WPt4 (I4/m), +2.4% biaxial strain in the (110) plane; PET-OMAD-S (machine-learned potential); energy relative to the unstrained cell 18.91 meV/atom; mean in-plane stress, positive in tension 8.305 GPa
LaFe (Cmcm, #63); PBEsol+DMFT; largest lasting moment of a d shell in the paramagnet 1.541 μB; largest instantaneous moment of a d shell 2.283 μB; mass enhancement of the quasiparticles 2.823
Au4PdIn (C2/m, #12); GGA-PBEsol; lowest optical phonon at the zone centre (negative if imaginary) 58.90 cm⁻¹; electron-phonon coupling constant λ 0.283; electrons' mean free path at 300 K 14.66 nm
BaMnSe3 (P6_3/mmc, #194); r²SCAN+rVV10; quadrupole coupling size (Mn) 6.73 MHz; highest NQR line (Mn) 2.01 MHz; field gradient Vzz (Se) -20.1 ×10²¹ V/m²; field gradient's asymmetry (Se) 0.41
Y3ScZn (Cmcm, #63); r²SCAN; resistivity times mean free path along worst axis 93.2 ×10⁻¹⁶ Ω m²
amorphous Ca0.6Be0.4O1 on GaN; dielectric-dependent PBE0 (remark: a learned potential made the glass); computed insulator gap 5.756 eV
BeZnTe2 (P-4m2, #115); GGA-PBEsol; lowest optical phonon at the zone centre (negative if imaginary) 72.00 cm⁻¹; mean electronic relative permittivity 8.235; lattice thermal conductivity along the c axis at 300 K 18.82 W/(m K); long-wavelength refractive index (mean over directions) 2.870
tetragonal garnet CaGeO3, N_O, site 16f at 0.14 0.47 0.56; r²SCAN with HSE06 band edges (remark: further charges may be stable); emission width at 300 K (electron capture at charge 0) 0.69 eV
Y3CoIn (P-1, #2); r²SCAN; states at the Fermi level per eV per atom of its element (Y 4d) 0.59; states at the Fermi level per eV per atom of its element (Co 3d) 0.46; states at the Fermi level per eV per atom of its element (In 5s) 0.025; states at the Fermi level per eV per atom of its element (In 5p) 0.43
orthorhombic YGe(111) on top of hexagonal Ru(0001), coincidence cell 3; r²SCAN+rVV10; work of separation 3.48 J/m²; shortest distance across 2.44 Å; contact potential -1.40 eV
orthorhombic BaGe2, In_Ge, site 4c at 0.42 0.25 0.59, in the growth that favours it most; r²SCAN with HSE06 band edges; formation energy with Fermi level in mid gap 0.66 eV
Ti4Rh3Pt2 (C2/m); r²SCAN; volume 15.1 Å³ per atom
FeGeSe (P2_1/c, #14); r²SCAN; shear modulus 105 GPa; Young's modulus 248 GPa; Poisson ratio 0.18; density 7.44 g/cm³; hydrostatic bulk modulus 128 GPa; universal anisotropy index 0.33
amorphous Al2Be2O5 gate dielectric on GaN; r²SCAN with hybrid band edges (remark: a learned potential made the glass; this method failed a lab check: barrier for electrons); electron barrier 2.783 eV
melt-quenched amorphous indium silicon oxide (In0.89Si0.11O1.555); r²SCAN+rVV10 (remark: a learned potential made the glass); Cahill-Pohl minimum thermal conductivity at 300 K 0.87 W/(m K); Cahill-Pohl minimum thermal conductivity at high temperature 0.96 W/(m K); longitudinal speed of sound 4.83 km/s; transverse speed of sound 2.43 km/s
Rb3KZn2Pb2 (Pm, #6); r²SCAN; energy above hull 9 meV/atom; cohesive energy 1.66 eV/atom; density 4.41 g/cm³; formation energy with spin-orbit coupling -0.216 eV/atom
Rb3BiBr6 (Pnma, #62); HSE; computed band gap 4.02 eV
GaAl7N8 (Cm, #8), Va_N, site 4b at 0.15 0.25 0.17, in the growth that favours it most; r²SCAN with HSE06 band edges; formation energy with Fermi level at valence band top (charge +3) -1.09 eV; formation energy with Fermi level at valence band top (charge +2) -0.34 eV; formation energy with Fermi level at valence band top (charge +1) 0.51 eV; formation energy with Fermi level at valence band top (charge 0) 4.51 eV; formation energy with Fermi level at valence band top (charge -1) 9.10 eV; formation energy with Fermi level at valence band top (charge -2) 14.25 eV
RbCuAlF6 (Pnma, #62); r²SCAN+U; electrons per atom (filled shells, F 2p) 5.7; band centre from the valence band top (filled shells, F 2p) -2.90 eV
LaAg2GaS4 (I-4); r²SCAN; lowest optical phonon at the zone centre (negative if imaginary) 23.36 cm⁻¹
Rh5GeB2 (Immm, #71); r²SCAN; elastic constant (C11) 262 GPa; elastic constant (C12) 158 GPa; elastic constant (C13) 234 GPa; elastic constant (C22) 472 GPa; elastic constant (C23) 154 GPa; elastic constant (C33) 298 GPa
ScNi9Ge2 (P4/mmm, #123); r²SCAN; states at the Fermi level per eV per atom of its element (Sc 3d) 0.13; states at the Fermi level per eV per atom of its element (Ni 3d) 0.69; states at the Fermi level per eV per atom of its element (Ge 4s) 0.029; states at the Fermi level per eV per atom of its element (Ge 4p) 0.18
Cu2ZnSiSe4 (I-42m); r²SCAN; strongest Raman line 211 cm-1; strongest Raman line percent of area 62; strongest Raman line efficiency 9600 ×10⁻⁹ per cm per sr; total Raman efficiency 16000 ×10⁻⁹ per cm per sr; mean electronic permittivity 8.41
amorphous Hf85Mg10La5 oxide; r²SCAN+rVV10 (remark: a learned potential made the glass); density 8.96 g/cm³
CsTlNiBr4 (P2_1/m, #11); r²SCAN+U+rVV10 shifted to the HSE06 gap; refractive index at long wavelengths 1.93; electronic permittivity 3.71; refractive index at 589 nm 1.99; birefringence at long wavelengths 0.075; birefringence at 589 nm 0.086; Abbe number 18
Au2Pd2SnSb (R3m); HSE; volume 20.9 Å³ per atom
cubic BaZrO3(110) on tetragonal HfO2(100); r²SCAN+rVV10 with HSE06 band edges; valence offset (film less substrate) 0.140 eV; conduction offset (film less substrate) -1.49 eV
InGaSe2 (P63mc); HSE06+D3; computed least direct gap 1.29 eV; computed band gap with spin-orbit coupling 1.26 eV; density 5.50 g/cm³; energy above competing phases 32 meV/atom
antifluorite Na2O; r²SCAN+U, Reuss's bound at 300 K; Reuss bulk modulus at 300 K by r2SCAN+U 47.3 GPa [experiment: bulk modulus = 55.6 GPa (synchrotron powder X-ray diffraction in a diamond anvil cell)]
KNiAsO4 (R-3, #148); r²SCAN+U; nearest neighbours (As–O) 1.67 Å; nearest neighbours (Ni–O) 2.06 Å; nearest neighbours (K–O) 2.64 Å
Rb3KTh2Se6 (C2/m, #12); r²SCAN+rVV10; electrons per atom (filled shells, Rb 4p) 6.0; band centre from the valence band top (filled shells, Rb 4p) -10.49 eV; electrons per atom (filled shells, K 3p) 6.0; band centre from the valence band top (filled shells, K 3p) -12.60 eV; electrons per atom (filled shells, Th 6d) 2.3; electrons per atom (filled shells, Th 5f) 0.6
Cs2PdI2Cl4 (I4/mmm, #139); r²SCAN; rms displacement along one axis (Cs, 0 K) 5.3 pm; rms displacement along one axis (Cs, 300 K) 16.8 pm